compound & method & conventional cell volume [Å³] \\
\hline
Fe2SiO4 (γ (spinel), Fd-3m, 56 atoms per cell, 296 K, X-ray diffraction) & experiment & 558 \\
TmAl2 (Fd-3m, Z = 8, powder) & experiment & 471 \\